DFT (r2SCAN) gives Cs2ZrAs2O6 [P-3m1] a volume of 18.7 Å³/atom.

DFT-PBEsol gives Ba2LaAu [P4mm] a volume of 39.2 Å³/atom.

r2SCAN+U gives NiTi2O5 [C2/c] a volume of 10.5 Å³/atom.

GFN1-xTB (tight binding) gives ordered InAs0.8Sb0.2 [R3m] a volume of 29.4 Å³/atom.

r2SCAN+rVV10 gives CeSCl [Pbca] a volume of 26.8 Å³/atom.

r2SCAN+rVV10 predicts that Cs4Sb2Se5 [Cm] has a volume of 42.2 Å³/atom.

DFT (r2SCAN) gives CuHgTe2 [I-42d] a volume of 29.5 Å³/atom.

r2SCAN+rVV10 predicts that NiMnFeSe3 [P21/m] has a volume of 19.7 Å³/atom.

DFT (r2SCAN) gives SrSnO3 [P21/c] a volume of 14.0 Å³/atom. Experimentally, SrSnO3 (Pnma) has a volume of 13.13 Å³/atom (diffraction).

DFT (r2SCAN) gives CsRh3S5 [C2/m] a volume of 19.9 Å³/atom.

DFT (r2SCAN) predicts that Ca2Cu3ZnSi4 [P-4m2] has a volume of 16.3 Å³/atom.

r2SCAN+rVV10 predicts that La3SiBr3 [I4132] has a volume of 32.2 Å³/atom. In the lab, it shows a volume of 32.08 Å³/atom (diffraction).

r2SCAN+rVV10 predicts that MnF5 [Pnma] has a volume of 12.9 Å³/atom.

DFT (r2SCAN) gives Tl3TeBr [C2/m] a volume of 37.0 Å³/atom.

DFT (r2SCAN) predicts that Ce2TiReN6 [P21/c] has a volume of 11.8 Å³/atom.

DFT (r2SCAN) predicts that Sn4OF6 [P212121] has a volume of 19.5 Å³/atom.

r2SCAN+rVV10 gives CdSbP [Pna21] a volume of 28.6 Å³/atom.

DFT (r2SCAN) predicts that CuSO4 [P-42c] has a volume of 12.8 Å³/atom. As measured, CuSO4 (Pnma) has a volume of 11.36 Å³/atom (diffraction).

PET-OMAD-S (machine-learned potential) predicts that SrTlAlTeSe3 [Aem2] has a volume of 30.0 Å³/atom.

DFT (r2SCAN) predicts that Ta2CN [P63/mmc] has a volume of 10.9 Å³/atom.

DFT (r2SCAN) gives LaAl2 [Imma] a volume of 24.1 Å³/atom.

DFT-PBEsol predicts that AcLaTl2Se2S2 [P2/m] has a volume of 30.5 Å³/atom.

PET-OMat-S (machine-learned potential) predicts that Pt2Ni3Pb4 [P3m1] has a volume of 19.6 Å³/atom.

r2SCAN+D3(BJ) gives Hf2VW [Fm-3m] a volume of 18.2 Å³/atom.

DFT (r2SCAN) predicts that InGa2Te3 [C2/m] has a volume of 34.0 Å³/atom.

DFT (r2SCAN) predicts that Ca2CuGa7 [P4mm] has a volume of 18.9 Å³/atom.

rSCAN predicts that Na2SnGeCl6 [R3] has a volume of 30.0 Å³/atom.

DFT (LDA) predicts that 1T-PdSe2 [P-3m1] (-2.4% uniaxial strain along [0001]) has a volume of 18.5 Å³/atom. When unstrained PdSe2 (Pbca) is measured, the volume is 21.20 Å³/atom (diffraction).

DFT-PBEsol predicts that R-Nb2O5 (+1.2% uniaxial strain along [001]) has a volume of 14.0 Å³/atom. When unstrained Nb2O5 (C2/m) is measured, the volume is 14.64 Å³/atom (diffraction).

DFT (r2SCAN) gives NiPt6In [P4/mmm] a volume of 15.3 Å³/atom.

DFT (r2SCAN) gives MnCoGa [I4mm] a volume of 12.8 Å³/atom.

r2SCAN+rVV10 gives Tl2CuHgCl6 [C2/m] a volume of 26.3 Å³/atom.